Simulation summary

r2SCAN+rVV10 predicts that tetragonal AgCd2InS4 in I-42m has a mean atomic volume Vat (T = 300 K) of 24.75 Å^3/atom, a ρ(300 K) of 4.83 g/cc, a static bulk modulus of 63 GPa, a B(0 K) of 62 GPa, a B(300 K) of 62 GPa and an isobaric heat capacity at 300 K of 184.8 J/(mol K).
DFT (r2SCAN) predicts that rhombohedral Sr3YRhO6 in R-3c has a mean atomic volume Vat (T = 300 K) of 14.40 Å^3/atom, a ρ(300 K) of 5.77 g/cc, a static bulk modulus of 117 GPa, a B(0 K) of 114 GPa, a B(300 K) of 111 GPa and an isobaric heat capacity at 300 K of 232 J/(mol K).
In the lab, LaNiO3 (R-3c) shows a volume of 11.25 Å³/atom (diffraction), a density of 7.219 g/cm³ (rhombohedral) and a bulk modulus of 188 GPa (powder, room-temperature measurement). r2SCAN+U predicts that rhombohedral LaNiO3 in R-3c has a mean atomic volume Vat (T = 300 K) of 11.54 Å^3/atom, a ρ(300 K) of 7.07 g/cc, a static bulk modulus of 173 GPa, a B(0 K) of 168 GPa, a B(300 K) of 163 GPa and an isobaric heat capacity at 300 K of 106.0 J/(mol K).
DFT (r2SCAN) predicts that trigonal MgHgS2 in P3m1 has a mean atomic volume Vat (T = 300 K) of 24.49 Å^3/atom, a ρ(300 K) of 4.90 g/cc, a static bulk modulus of 59 GPa, a B(0 K) of 58 GPa, a B(300 K) of 57 GPa and an isobaric heat capacity at 300 K of 91.2 J/(mol K).
In experiments on YSb (Fm-3m), the volume is 29.28 Å³/atom (diffraction), the density is 5.97 g/cm³ (cubic) and the bulk modulus is 66 GPa (NaCl type). r2SCAN+rVV10 gives rock-salt YSb a mean atomic volume Vat (T = 300 K) of 29.83 Å^3/atom, a ρ(300 K) of 5.86 g/cc, a static bulk modulus of 66 GPa, a B(0 K) of 65 GPa, a B(300 K) of 64 GPa and an isobaric heat capacity at 300 K of 49.0 J/(mol K).
DFT (r2SCAN) gives cubic Sr6SnO8 in Fm-3m a mean atomic volume Vat (T = 300 K) of 17.56 Å^3/atom, a ρ(300 K) of 4.87 g/cc, a static bulk modulus of 92 GPa, a B(0 K) of 90 GPa, a B(300 K) of 88 GPa and an isobaric heat capacity at 300 K of 328 J/(mol K).
When BaAu2O4 (I41/a) is measured, the volume is 15.14 Å³/atom (diffraction). DFT (r2SCAN) gives BaAu2O4 in I41/a a mean atomic volume Vat (T = 300 K) of 15.52 Å^3/atom, a ρ(300 K) of 9.10 g/cc, a static bulk modulus of 98 GPa, a B(0 K) of 96 GPa, a B(300 K) of 94 GPa and an isobaric heat capacity at 300 K of 140.7 J/(mol K).
DFT (r2SCAN) predicts that trigonal MgZn7O8 in P3m1 has a mean atomic volume Vat (T = 300 K) of 11.91 Å^3/atom, a ρ(300 K) of 5.32 g/cc, a static bulk modulus of 146 GPa, a B(0 K) of 143 GPa, a B(300 K) of 142 GPa and an isobaric heat capacity at 300 K of 318 J/(mol K).
Experimentally, SrWO4 (I41/a) has a density of 6.354 g/cm³ (scheelite), a bulk modulus of 63 GPa (scheelite, powder, ADXRD in diamond-anvil cell) and a heat capacity of 31.413 cal/(mol K) (298 K). DFT (r2SCAN) gives scheelite SrWO4 in I4_1/a a mean atomic volume Vat (T = 300 K) of 14.87 Å^3/atom, a ρ(300 K) of 6.25 g/cc, a static bulk modulus of 73 GPa, a B(0 K) of 71 GPa, a B(300 K) of 69 GPa and an isobaric heat capacity at 300 K of 115.8 J/(mol K).
In the lab, MgNb2O6 (Pbcn) shows a volume of 11.31 Å³/atom (diffraction) and a density of 4.99 g/cm³ (magnocolumbite). DFT (r2SCAN) predicts that orthorhombic MgNb2O6 in Pbcn has a mean atomic volume Vat (T = 300 K) of 11.47 Å^3/atom, a ρ(300 K) of 4.93 g/cc, a static bulk modulus of 149 GPa, a B(0 K) of 145 GPa, a B(300 K) of 143 GPa and an isobaric heat capacity at 300 K of 167.4 J/(mol K).
r2SCAN+rVV10 predicts that rhombohedral Sb4Te3 in R-3m has a mean atomic volume Vat (T = 300 K) of 32.64 Å^3/atom, a ρ(300 K) of 6.32 g/cc, a static bulk modulus of 31 GPa, a B(0 K) of 31 GPa, a B(300 K) of 26 GPa and an isobaric heat capacity at 300 K of 174.3 J/(mol K).
As measured, AlSb (F-43m) has a volume of 28.86 Å³/atom (diffraction), a density of 4.26 g/cm³ (cubic, 298 K), a bulk modulus of 58 GPa (zincblende) and a heat capacity of 11.07 cal/(mol K) (298 K). r2SCAN+rVV10 gives zinc-blende AlSb a mean atomic volume Vat (T = 300 K) of 29.36 Å^3/atom, a ρ(300 K) of 4.21 g/cc, a static bulk modulus of 58 GPa, a B(0 K) of 57 GPa, a B(300 K) of 56 GPa and an isobaric heat capacity at 300 K of 45.4 J/(mol K).